compound, space group, theory, remark, result, lab value
amorphous Si0.75B0.25O0.805N0.714, -, r²SCAN+rVV10, a learned potential made the glass, longitudinal acoustic (LA) sound velocity v_LA 7.77 km s⁻¹; transverse sound velocity 4.50 km s⁻¹, -
amorphous Si80B20 oxynitride with 30% N, -, r²SCAN+rVV10, a learned potential made the glass, longitudinal acoustic (LA) sound velocity v_LA 7.17 km s⁻¹; transverse sound velocity 4.14 km s⁻¹, -
tetragonal thallium indium ditelluride, -, DFT-PBEsol, -, speed of sound for longitudinal waves 2.50 km s⁻¹; transverse sound velocity 1.43 km s⁻¹; T_Debye 149 K, Debye temperature 148 K (TlSe type)
pyrite-type NiSe2, Pa-3, vdW-DF3-opt2, -, speed of sound for longitudinal waves 4.78 km s⁻¹; transverse sound velocity 2.51 km s⁻¹; T_Debye 324 K, "Debye temperature 297 K (calorimetric, low-temperature limit)"
hcp scandium, -, revPBE+D3, -, speed of sound for longitudinal waves 5.72 km s⁻¹; transverse sound velocity 3.34 km s⁻¹; T_Debye 387 K, "longitudinal speed of sound 5.57 km/s (polycrystal, transducer transit time), transverse speed of sound 3.07 km/s (polycrystal, transducer transit time), Debye temperature 345.3 K (α, hcp, at 0 K)"
amorphous Si0.88B0.06Ca0.06O0.456N0.969, -, r²SCAN+rVV10, a learned potential made the glass, longitudinal acoustic (LA) sound velocity v_LA 8.75 km s⁻¹; transverse sound velocity 5.06 km s⁻¹, -
amorphous (Nb2O5)0.92(La2O3)0.08, -, r²SCAN+rVV10, a learned potential made the glass, longitudinal acoustic (LA) sound velocity v_LA 4.41 km s⁻¹; transverse sound velocity 2.48 km s⁻¹, -
CeCo3B2, P6/mmm, revPBE+D3, -, speed of sound for longitudinal waves 6.73 km s⁻¹; transverse sound velocity 3.81 km s⁻¹; T_Debye 573 K, "Debye temperature 278 K (calorimetric, specific heat)"
amorphous (SiO2)0.765(B2O3)0.235, -, r²SCAN+rVV10, a learned potential made the glass, longitudinal acoustic (LA) sound velocity v_LA 5.05 km s⁻¹; transverse sound velocity 3.00 km s⁻¹, -
ThCr2Si2-type BaPd2As2, I4/mmm, PBE+D3, -, speed of sound for longitudinal waves 4.07 km s⁻¹; transverse sound velocity 2.17 km s⁻¹; T_Debye 262 K, "BaPd2As2 (ThCr2Si2-type tetragonal, I4/mmm): Debye temperature 144 K (single crystal, calorimetric, specific heat)"
cubic SrF2, Fm-3m, optB86b-vdW, -, speed of sound for longitudinal waves 5.23 km s⁻¹; transverse sound velocity 2.83 km s⁻¹; T_Debye 370 K, "longitudinal speed of sound 5.208 km/s (fluorite, 300 K, Hill average of single-crystal constants, ultrasonic pulse), transverse speed of sound 2.84 km/s (fluorite, polycrystal), Debye temperature 378 K (cubic, single crystal)"